Computed values

| compound | symmetry | system | method | remark | result | experiment |
|---|---|---|---|---|---|---|
| BaHI$_{3}$O$_{9}$ | P2$_{1}$/c, monoclinic | $\mathrm{Vac_{O}}$ center, at (0.23, 0.63, 0.49) on a 4e lattice site | r²SCAN with HSE06 band edges | further charges may be stable | 300 K emission peak width (FWHM) for capture of a CBM electron by the +1 charge state 0.58 eV | - |
| lukkulaisvaaraite (Ag$_{2}$Pd$_{14}$Te$_{9}$) | - | - | HSE06 hybrid DFT | - | computed E$_{g}$^SOC 0.00 eV | - |
| In2CrO3 | P-1 | - | r²SCAN+U | - | crystal density 6.20 g/cm^3; ΔE vs. competing phases 55 meV/atom; density of states at the Fermi level 0.05 per eV per atom | - |
| SrNi$_{2}$Fe(PO$_{4}$)$_{3}$ | Imma, orthorhombic | - | r²SCAN+U | - | rigidity modulus 65.2 GPa; tensile modulus 166 GPa; Poisson ratio 0.27; crystal density 4.06 g/cm^3; K 121 GPa; universal elastic anisotropy (A$_{U}$) 0.13 | - |
| Nb$_{3}$TeI$_{7}$ | P3m1, trigonal | - | r²SCAN+rVV10 | - | Bader partial charge averaged over Nb sites 1.24 e; Bader partial charge averaged over Te sites -0.51 e; Bader partial charge averaged over I sites -0.46 e | - |
| tetragonal ZnP$_{2}$ | - | $\mathrm{H_{i}}$ center | r²SCAN with HSE06 band edges | - | emission FWHM at 300 K for hole capture in charge state -1 0.27 eV | - |
| Ac$_{2}$CuNiO$_{6}$ | Fm$\bar{3}$m, cubic | - | r²SCAN+U | - | shortest Ni–O distance 1.92 Å; shortest Cu–O distance 1.98 Å; shortest Ac–O distance 2.76 Å | - |
| Al$_{4}$(P$_{2}$S$_{6}$)$_{3}$ | C2, monoclinic | - | r²SCAN and r²SCAN+rVV10 | signs depend on the cell's orientation | electro-optical coefficient r63 0.03 pm/V; electro-optical coefficient r52 -0.03 pm/V | - |
| Pd$_{5}$PbSb | I4/mmm, tetragonal | - | DFT-LDA | - | volume per atom 16 Å3/atom | - |
| FeNi2Cu | P4/mmm | - | r2SCAN meta-GGA | - | absorption cross section per unit volume of a small sphere in water from 400 to 700 nm 15 μm²/μm³; absorption cross section per unit volume of a small sphere in water from 700 to 1350 nm 4.6 μm²/μm³ | - |
| zinc-blende GaAs | - | under uniaxial strain of +1.5% in the [001] direction | WC | - | computed electronic band gap 0.2 eV | unstrained GaAs (cubic, F-43m): band gap 1.42 eV (direct) |
| PtTe$_{2}$ | P6$_{3}$mc, hexagonal | - | r²SCAN+rVV10 | - | ħω_p 2.27 eV; square root of the mean-square Fermi velocity 4.11 ×10⁵ m/s; resistivity–mean free path product (ρλ) 42.0 ×10⁻¹⁶ Ω m²; ħω_p,min 2.23 eV; maximum plasma frequency 2.29 eV; resistivity–mean free path product along the best axis 40.4 ×10⁻¹⁶ Ω m² | PtTe2 (P-3m1): plasma energy 3.43 eV (in the basal plane, at 10 K, from infrared reflectivity, on a single crystal) |
| PaBr11 | P-1 | - | r²SCAN+rVV10 | - | energy separation between the two highest valence bands 0.01 eV | - |
| PdCo$_{3}$SiGe$_{3}$ | Cm, monoclinic | (010) face, 3.6 Å slab | r2SCAN meta-GGA | - | mean nearest-neighbour (NN) spacing 2.236 Å; extent of the slab's atomic coordinates along the surface normal 3.151 Å; minimum distance between any two atoms 2.153 Å | - |
| In$_{8}$Bi | I4/mmm, tetragonal | - | r2SCAN meta-GGA | - | mean In Bader volume 26.7 Å³; mean Bi Bader volume 32.2 Å³ | - |
| WMnO4 | C2/c | - | r²SCAN+U+rVV10 | - | shortest W–O distance 1.78 Å; shortest Mn–O distance 2.11 Å | - |